Within HSE, monoclinic Tl2SnSeS [No. 11] is found to have a calculated band gap of 0.7 eV. Mg3As2 [Ia-3] was studied in HSE, where its calculated band gap equals 2.0 eV. Experiment gives it a band gap of 2.6 eV (cubic). PbB2SnO6 [R-3] (+1% uniaxial strain along [0001]) was studied in r²SCAN0+SOC, where its calculated band gap equals 5.9 eV. tetragonal ThZnSiO [No. 129] was studied in HSE, where its calculated band gap equals 0.0 eV. SrCa2MgBr8 [P2/m] was studied in r²SCAN+rVV10, where its calculated band gap equals 4.7 eV. La2HgS4 [I-42d] was studied in HSE, where its calculated band gap equals 2.1 eV. tetragonal YAcO2S [No. 99] was studied in HSE, where its calculated band gap equals 4.4 eV. monoclinic MnIrO4 [No. 10] (biaxial ε_∥ = +2%, (100) plane) was studied in HSE (remark: doubtful), where its calculated band gap equals 0.0 eV. Within r²SCAN+D3(BJ), tetragonal RbF5 [No. 141] (with the lattice vectors of KF5) is found to have a calculated band gap of 1.4 eV. Within HSEsol, orthorhombic PF3 [No. 40] is found to have a calculated band gap of 7.2 eV. Within GGA-PBEsol, tetragonal TaHfRu6 [No. 123] is found to have a calculated band gap of 0.0 eV. Within r²SCAN, monoclinic BaSeO3 [No. 11] is found to have a calculated band gap of 4.4 eV. Within LC-ωPBE, CaZn2N2 [P-3m1] (on the r2SCAN structure) is found to have a calculated band gap of 6.9 eV. In the lab, CaZn2N2 (P-3m1) shows a band gap of 1.9 eV (crystalline CaZn2N2, powder, 300 K, optical absorption). monoclinic PbPtI6 [No. 12] was studied in r²SCAN+rVV10, where its calculated band gap equals 1.0 eV. Within optB86b-vdW, orthorhombic ScCu2AlGa2 [No. 66] is found to have a calculated band gap of 0.0 eV. orthorhombic Hf2CN [No. 58] was studied in HSE, where its calculated band gap equals 0.0 eV.